DFT results

| Crystal | Symmetry | Case | Theory | Remark | Result | expt. |
|---|---|---|---|---|---|---|
| GaSb, doped with 10^19.62 cm⁻³ Be, grown at 400 °C with anion share 0.45 | - | - | VASP (PBEsol) | - | log10 of the holes per cm³ 19.62; log10 of the compensating charge per cm³ 12.3; supersaturation -0.158 eV | - |
| 3R-calcium disilicide | - | - | GGA-PBEsol | - | bulk modulus 65 GPa | - |
| BN (boron nitride) | - | two-dimensional structure, 2L, θ = 180°, N-over-hollow registry | PBE+D2 | - | binding energy of the two layers 0.396 J/m² | - |
| tetragonal SnSiO$_4$ | #141 | - | PET-OMAD-S (machine-learned potential) | - | volume 10.7 Å³ per atom | - |
| tetragonal CaZn$_2$Ge$_2$ | #139 | - | r2SCAN, from the optical spectrum | - | plasma energy of the free electrons 4.04 eV | - |
| tungstenite (tungsten disulfide) | #194 | two-dimensional structure, 2-layer slab | r²SCAN | - | surface electron affinity 3.95 eV | WS2 (R3m): surface electron affinity = 3.62 eV (film, 1 layer, inverse photoemission with UPS) |
| ZrVC2 | P4/mmm | - | LDA | - | volume 10.6 Å³ per atom | - |
| triclinic Ca$_3$MgTiN$_4$ | #2 | - | r2SCAN with independent particles and HSE06's gap, at 589 nm | - | birefringence at 589 nm, if that lies below the direct gap 0.092; refractive index at 589 nm, if that lies below the direct gap 2.50 | - |
| LiScTe2 | P-3m1 | - | HSE06 | - | calculated least direct gap 1.30 eV | - |
| BaTh2Au3Si3 | P-6m2 | (0001) face | GGA-PBE | - | surface energy 0.77 J/m² | - |
| Sc2MnGa8 | P4/mmm | - | r²SCAN | - | density 6.34 g/cm³; energy above competing phases 8 meV/atom; cohesive energy 3.51 eV/atom; states at Fermi level 0.35 per eV per atom | - |
| BiNb2S4 | R-3m | - | PBEsol with the coupling to phonons | - | Sommerfeld coefficient γ 11.06 mJ/(mol K²) | - |
| rhombohedral CdCl$_2$ (cadmium chloride) | #166 | two-dimensional structure, 5-layer slab | PBE+D3(BJ) | - | cleavage energy 0.20 J/m² | - |
| rhombohedral LiSnSb$_2$ | #166 | - | r²SCAN | - | density 5.73 g/cm³; energy above competing phases 197 meV/atom; cohesive energy 2.54 eV/atom; states at Fermi level 0.61 per eV per atom | - |
| tetragonal Ti$_4$ON$_4$ | #87 | NM calculation | GGA-PBE | - | density 4.78 g/cm³; cohesive energy 6.87 eV/atom; states at Fermi level 0.26 per eV per atom | - |
| tetragonal K$_4$RhO$_5$ | #79 | - | HSE06 | - | net moment 0.00 μB per atom | - |
| monoclinic Tl$_3$AgTe$_2$ | #14 | - | HSE06 | - | calculated band gap 0.89 eV | - |
| perovskite potassium magnesium fluoride | - | - | GW (G0W0@PBE) | - | calculated band gap 11.37 eV | - |
| L10 AuCu | P4/mmm | -1% biaxial strain in the (001) plane | GGA-PBEsol | - | lowest optical phonon at the zone centre (negative if imaginary) 139.0 cm⁻¹ | - |
| tetragonal SrAl$_2$HfO$_6$ | #123 | - | GGA-PBE | - | calculated smallest direct gap 2.748 eV | - |
| triclinic MnPt(CN)$_3$ | #2 | - | r²SCAN | - | energy of formation 0.06 eV per atom | - |
| tetragonal TiAu$_2$ | #139 | (0 0 1) surface, 12.7 Å thick film | MACE-MPA-0 (machine-learned potential) | - | surface energy 1.24 J/m² | - |
| BaCuGe | P63/mmc | - | r²SCAN | - | width of the clear window above the lowest plasmon 0.00 eV; width of the hyperbolic range of photon energy 0.18 eV; chroma C* 34; lightness L* 80; redness a* -7; yellowness b* 33 | - |
| ScAlN2 | P4/nmm | +2.4% biaxial strain in the (001) plane | GGA-PBEsol | - | elastic constant C33 476.1 GPa; elastic constant C44 182.6 GPa; energy relative to the unstrained cell 13.29 meV/atom; mean in-plane stress, positive in tension 8.659 GPa; Poisson's ratio (Hill average) 0.187; longitudinal speed of sound in a polycrystal 9.854 km/s | - |
| palmierite-type strontium orthovanadate | - | - | r2SCAN+D3 | - | net moment 0.00 μB per atom | - |
| triclinic Cu$_2$Mn$_5$O$_{12}$ | #2 | - | r2SCAN+U | - | density 4.63 g/cm³; energy above competing phases 52 meV/atom | - |
| CeOs3IrB4 | P2 | - | GGA-PBE | - | density 13.58 g/cm³; energy above competing phases 9 meV/atom; cohesive energy 7.33 eV/atom; states at Fermi level 0.61 per eV per atom | - |
| trigonal SrZn$_2$As$_2$ | #164 | - | GGA-PBEsol | - | energy of formation -0.65 eV per atom | - |
| CrB-type vanadium monoboride | #63 | - | GGA-PBEsol | - | electron-phonon coupling constant λ 0.186; electrons' mean free path at 300 K 15.40 nm | - |
| rhombohedral Th$_2$O$_2$NF | #166 | temperature: 300 | GGA-PBEsol | - | share of the heat-carrying phonons' scattering that is by four-phonon collisions at 300 K by the Boltzmann equation in PBEsol 4 %; free path beyond which half of the heat is carried at 300 K by the Boltzmann equation in PBEsol 36.1 nm | - |
| orthorhombic Li$_2$TiO$_3$ (lithium metatitanate) | #44 | - | r2SCAN, on the structure from HSE06 | - | electronic permittivity in r2SCAN 4.54 | - |
| monoclinic TiO(SeO$_3$) | #14 | - | HSE06 | without LO-TO splitting | top optical phonon 943 cm⁻¹ | - |